Simulation summary

## ZrTaNb in P3m1
PET-OMat-S (machine-learned potential) results
volume: 19.7 Å³/atom

## Sr23CaSn4O32 in Cmmm
r²SCANh results
volume: 17.1 Å³/atom

## Au2SnMoS6 in P1
r²SCAN+rVV10 results
volume: 22.2 Å³/atom

## Ba2(Se2O5)(SeO3) in P-1
r2SCAN results
volume: 19.2 Å³/atom

## TiTa4 in R-3m
TM results
volume: 17.7 Å³/atom

## CsKLaBiS4 in P2/m
PBEsol results
volume: 29.4 Å³/atom

## Ra2MgNpO6 in Fm-3m
r²SCAN+U results
volume: 15.2 Å³/atom

## Ti2Ni2Pd in C2/m
SOGGA11 results
volume: 14.5 Å³/atom

## BaZnSn2F8 in P-1
r²SCAN+rVV10 results
volume: 15.3 Å³/atom

## NbMn2 in P63/mmc
vdW-DF3-opt2 results
volume: 12.9 Å³/atom

## Hf3SiO8 in C2
r2SCAN results
volume: 10.6 Å³/atom

## scandium monosulphide (ScS) in P63/mmc
r²SCAN+rVV10 results
volume: 17.9 Å³/atom
measured: ScS (Fm-3m): volume 17.23 Å³/atom (diffraction)

## Ba4BiAsO8 in Cmmm, uniaxial strain ∥ [100]: +0.75%
r2SCAN results
volume: 16.8 Å³/atom

## Co2B6O9F3(NO3) in P3
r²SCAN+U+rVV10 results
volume: 9.9 Å³/atom

## ZrPd5Ga in P4/mmm, +2% uniaxial strain along [001]
r2SCAN results
volume: 16.2 Å³/atom

## La4MgAgPb2 in P4/mmm, 1 + 1 superlattice
HSE06 results
volume: 30.7 Å³/atom

## Ba2BiInO6 in Fm-3m
r2SCAN results
volume: 15.2 Å³/atom

## MgHgTe2 in I-42d
PBEsol results
volume: 33.9 Å³/atom

## Pb3Si5Ge8 in R3m
PBEsol results
volume: 24.8 Å³/atom

## Ta8VMo in Cm
r2SCAN results
volume: 17.3 Å³/atom

## Mg3Au7 in C2/m
r2SCAN results
volume: 17.3 Å³/atom

## Ba2Fe6O11 in Pnnm
r²SCAN+U results
volume: 14.1 Å³/atom
measured: volume 13.97 Å³/atom (diffraction)

## MgZnSeS in R3m
r2SCAN results
volume: 22.7 Å³/atom

## Ga2AlBN4 in P-42m
PBEsol results
volume: 9.6 Å³/atom

## CaLaAg4 in Imm2
r2SCAN results
volume: 23.8 Å³/atom

## Fe7Ir in Im-3m
r2SCAN results
volume: 12.2 Å³/atom

## VPt3 in Pm-3m, uniaxial strain ∥ [001]: +1.5%
GAM results
volume: 15.3 Å³/atom
measured: unstrained VPt3 (Pm-3m): volume 14.49 Å³/atom (diffraction)

## Ti2PtSSe5 in P3m1, 4 GPa
rVV10 results
volume: 20.4 Å³/atom

## iridium(IV) iodide (IrI4) in C2/m
r²SCAN+rVV10 results
volume: 43.8 Å³/atom

## MnAl2 in Pnma
r2SCAN results
volume: 14.2 Å³/atom

## Sc2Ti3O9 in Cc
r2SCAN results
volume: 11.0 Å³/atom

## In3GaTe2Se2 in R3m, biaxial ε∥ = +1.2%, (0001) plane
rev-vdW-DF2 results
volume: 32.0 Å³/atom